Within r2SCAN, TaNbCN [P3m1] is found to have a resistivity from phonons at 300 K (in the basal plane) of 40.70 μΩ cm, a resistivity from phonons at 300 K (along c) of 61.59 μΩ cm, an electron-phonon coupling constant λ of 0.823 and an electrons' mean free path at 300 K of 2.388 nm. Within PBEsol, hcp Mg (ε_biax = +1.5% in the (0001) plane) is found to have a resistivity from phonons at 300 K (in the basal plane) of 4.226 μΩ cm, a resistivity from phonons at 300 K (along c) of 3.843 μΩ cm, an electron-phonon coupling constant λ of 0.258 and an electrons' mean free path at 300 K of 24.61 nm. As measured, unstrained Mg (P63/mmc) has a resistivity of 3.94 μΩ cm (single crystal, along c, 300 K). As measured, unstrained Mg (hcp, P63/mmc) has an electron–phonon coupling constant of 0.29 (tunnelling, proximity tunnel effect). As measured, unstrained Mg (hexagonal, P63/mmc) has a resistivity of 4.5 μΩ cm (single crystal, in the basal plane, 298 K). Within PBEsol, cubic Laves phase ZrMo2 (ε_biax = -2.4% in the (001) plane) is found to have a resistivity from phonons at 300 K (in the basal plane) of 13.23 μΩ cm, a resistivity from phonons at 300 K (along c) of 11.73 μΩ cm, an electron-phonon coupling constant λ of 0.292 and an electrons' mean free path at 300 K of 9.612 nm. Within PBEsol, CsAu2 [P6/mmm] is found to have a resistivity from phonons at 300 K (in the basal plane) of 10.17 μΩ cm, a resistivity from phonons at 300 K (along c) of 285.0 μΩ cm and an electrons' mean free path at 300 K of 17.57 nm. Within r2SCAN, B11 ZrAg [P4/nmm] is found to have a resistivity from phonons at 300 K (in the basal plane) of 15.40 μΩ cm, a resistivity from phonons at 300 K (along c) of 18.11 μΩ cm, an electron-phonon coupling constant λ of 0.281 and an electrons' mean free path at 300 K of 8.619 nm. Within PBEsol, IrCuAl2 [P4/mmm] (in the NiCuAl2 lattice) is found to have a resistivity from phonons at 300 K (in the basal plane) of 8.733 μΩ cm, a resistivity from phonons at 300 K (along c) of 6.673 μΩ cm and an electrons' mean free path at 300 K of 22.98 nm. CaF2-type CoSi2 (-2% [001] uniaxial strain) was studied in PBEsol, where its resistivity from phonons at 300 K (in the basal plane) equals 8.887 μΩ cm, its resistivity from phonons at 300 K (along c) equals 9.417 μΩ cm, its electron-phonon coupling constant λ equals 0.378 and its electrons' mean free path at 300 K equals 10.82 nm. In the lab, unstrained CoSi2 (fluorite, Fm-3m) shows a resistivity of 15 μΩ cm (298 K, approximate). Within r2SCAN, body-centered cubic Li (ε_biax = -4.5% in the (001) plane) is found to have a resistivity from phonons at 300 K (in the basal plane) of 9.793 μΩ cm, a resistivity from phonons at 300 K (along c) of 9.109 μΩ cm, an electron-phonon coupling constant λ of 0.416 and an electrons' mean free path at 300 K of 12.21 nm. In the lab, unstrained Li (Im-3m) shows a resistivity of 8.55 μΩ cm (273 K, conductivity). In the lab, unstrained Li (phase not stated) shows an electron–phonon coupling constant of 0.25 (point-contact (transport-like) lambda, free-electron model, point-contact spectroscopy). hcp Ag [P6_3/mmc] (hexagonal close-packed starting structure) was studied in PBEsol, where its resistivity from phonons at 300 K (in the basal plane) equals 1.922 μΩ cm, its resistivity from phonons at 300 K (along c) equals 1.899 μΩ cm, its electron-phonon coupling constant λ equals 0.140 and its electrons' mean free path at 300 K equals 45.41 nm. As measured, Ag (Fm-3m) has a resistivity of 1.6 μΩ cm (300 K), a resistivity of 1.59 μΩ cm (DC) and an electron–phonon coupling constant of 0.11 (tunnelling). hexagonal MoP (+0.8% [0001] uniaxial strain) was studied in r2SCAN, where its resistivity from phonons at 300 K (in the basal plane) equals 12.72 μΩ cm, its resistivity from phonons at 300 K (along c) equals 9.281 μΩ cm, its electron-phonon coupling constant λ equals 0.283 and its electrons' mean free path at 300 K equals 10.56 nm. Within r2SCAN, Cu (ε_biax = +2.25% in the (001) plane) is found to have a resistivity from phonons at 300 K (in the basal plane) of 1.752 μΩ cm, a resistivity from phonons at 300 K (along c) of 1.782 μΩ cm, an electron-phonon coupling constant λ of 0.129 and an electrons' mean free path at 300 K of 38.81 nm. In experiments on unstrained Cu (Fm-3m), the resistivity is 1.724 μΩ cm (293 K, drawn) and the electron–phonon coupling constant is 0.08 (femtosecond pump-probe reflectivity). In experiments on unstrained Cu (fcc, Fm-3m), the resistivity is 1.7 μΩ cm (bulk). Within PBEsol, IrCuAl3 [P3m1] is found to have a resistivity from phonons at 300 K (in the basal plane) of 6.593 μΩ cm, a resistivity from phonons at 300 K (along c) of 11.11 μΩ cm, an electron-phonon coupling constant λ of 0.182 and an electrons' mean free path at 300 K of 23.57 nm. Within PBEsol, TaNb [P4/nmm] (in the TaMo lattice) is found to have a resistivity from phonons at 300 K (in the basal plane) of 13.62 μΩ cm, a resistivity from phonons at 300 K (along c) of 12.86 μΩ cm, an electron-phonon coupling constant λ of 0.982 and an electrons' mean free path at 300 K of 3.557 nm. When unstrained Nb0.5Ta0.5 (alloy, Im-3m) is measured, the resistivity is 16.66 μΩ cm (300 K, drawn wire). When unstrained TaNb (alloy, Im-3m) is measured, the electron–phonon coupling constant is 0.78 (by McMillan's formula, from measured Tc and Debye temperature). anti-CdI2-type Ta2C was studied in r2SCAN, where its resistivity from phonons at 300 K (in the basal plane) equals 15.25 μΩ cm, its resistivity from phonons at 300 K (along c) equals 12.04 μΩ cm, its electron-phonon coupling constant λ equals 0.195 and its electrons' mean free path at 300 K equals 17.71 nm. In the lab, it shows a resistivity of 49 μΩ cm (293 K). Within PBEsol, face-centered tetragonal In (ε_biax = +0.5% in the (001) plane) is found to have a resistivity from phonons at 300 K (in the basal plane) of 7.845 μΩ cm, a resistivity from phonons at 300 K (along c) of 8.325 μΩ cm, an electron-phonon coupling constant λ of 0.954 and an electrons' mean free path at 300 K of 9.130 nm. As measured, unstrained In (I4/mmm) has a resistivity of 8.33 μΩ cm (in the basal plane, 298 K) and a resistivity of 7.94 μΩ cm (along c, 298 K). As measured, unstrained In (fct, I4/mmm) has an electron–phonon coupling constant of 0.834 (tunnelling spectroscopy). Within PBEsol, TaMo [P4/nmm] is found to have a resistivity from phonons at 300 K (in the basal plane) of 4.921 μΩ cm, a resistivity from phonons at 300 K (along c) of 5.671 μΩ cm, an electron-phonon coupling constant λ of 0.281 and an electrons' mean free path at 300 K of 14.77 nm.